Simulation summary

At the an optimally tuned hybrid with spin-orbit coupling level, h-YInO₃ shows a theoretical bandgap energy of 4.31 eV. As measured, it has a band gap of 3.8 eV (powder, diffuse reflectance edge). At the hybrid DFT (HSE06) level, RbFePaO₄ (Imma, no. 74) shows a theoretical bandgap energy of 3.59 eV. According to hybrid DFT (HSE06), Ce6MnSi2S14 (P3) has a theoretical bandgap energy of 2.30 eV. At the DD-r²SCANH level, C2H9N11O8 (C2/c) (at 2 GPa) shows a theoretical bandgap energy of 6.01 eV. At the DFT (r2SCAN) level, BaY₂PtO₅ (P4/mbm, no. 127) shows a theoretical bandgap energy of 3.11 eV. At the PBEsol+SOC level, Mn₂CrSi (I4/mmm, no. 139) (remark: doubtful) shows a theoretical bandgap energy of 0.00 eV. At the hybrid DFT (HSE06) level, AgAlGeTe₄ (I-4, no. 82) shows a theoretical bandgap energy of 1.28 eV. At the hybrid DFT (HSE06) level, Cd₄OS₃ (Pmn2₁, no. 31) (-1.5% uniaxial strain parallel to [100]) shows a theoretical bandgap energy of 1.74 eV.